Crystal & Space group & Case & expt. & Functional & Remark & Volume [Å³/atom] \\
\hline
AlSnFe & I4mm, No. 107 & - & - & DFT-r2SCAN & - & 15 \\
Rb4Y3UTe8 & R-3m & - & - & r²SCAN+rVV10 & - & 37 \\
AgLa$_2$C & R$\bar{3}$m, No. 166 & - & - & MACE-MPA-0 (machine-learned potential) & - & 25 \\
SrBi2O6 & P-31m & +3% uniaxial strain along [11-20] & unstrained SrBi2O6 (P-31m): volume 15.77 Å³/atom (diffraction) & DFT-r2SCAN & - & 16 \\
NaSrSeCl & R3m & - & - & DFT-PBEsol & - & 27 \\
AuKH$_3$ & I4/mmm, No. 139 & - & - & DFT-PBEsol & - & 13 \\
CuNi$_3$ & Pmmn, No. 59 & - & - & DFT-PBEsol & - & 11 \\
Ba2Ru3O10 & C2/m & - & - & DFT-r2SCAN & - & 14 \\
Ni$_4$V$_5$P$_4$ & I4/m, No. 87 & - & - & DFT-r2SCAN & - & 12 \\
ordered InP$_{0.8}$Sb$_{0.2}$ & Imm2, No. 44 & (100) in-plane biaxial strain of -1.2% & - & HISS+SOC & - & 26 \\
CrAlScFeTe$_6$ & P$\bar{3}$1c, No. 163 & - & - & r²SCAN+rVV10 & - & 26 \\
AuTa$_4$ & Fmmm, No. 69 & (010) in-plane biaxial strain of -1% & - & DFT-PBEsol & - & 17 \\
RbCa2NpBr8 & P2/m & - & - & r²SCAN+rVV10 & - & 35 \\
ordered Sn$_{0.6}$Si$_{0.4}$ & I4$_1$/amd, No. 141 & - & - & DFT-r2SCAN & - & 29 \\
MoMnTa$_8$ & P$\bar{1}$, No. 2 & - & - & AM05 & - & 17 \\
NiSr$_2$Ba & Cmcm, No. 63 & - & - & r²SCAN+rVV10 & - & 40 \\
SnIn$_2$GeP$_4$ & Fmm2, No. 42 & - & - & DFT-r2SCAN & - & 24 \\
gamma-N & - & - & - & r²SCAN+D3(BJ) & doubtful: two programs disagree under rVV10 & 21 \\
CoBiTlF$_6$ & P3, No. 143 & - & - & r²SCAN+U & - & 17 \\
Rb$_{4}$KNp$_{3}$O$_{12}$ & I4/mmm, #139 & - & - & r²SCAN+U & - & 17 \\
SrB$_2$O$_6$H$_4$ & C2/c, No. 15 & - & - & DFT-r2SCAN & - & 9 \\
Al$_3$Ir$_4$Fe & P4/mmm, No. 123 & - & - & DFT-r2SCAN & - & 13 \\
SnIn$_2$Cu$_2$Sb & R3m, No. 160 & - & - & optB86b-vdW & - & 22 \\
Ta2MnCuPt12 & I4/mmm & +1% biaxial strain in the (001) plane & - & PET-OMat-S (machine-learned potential) & - & 16 \\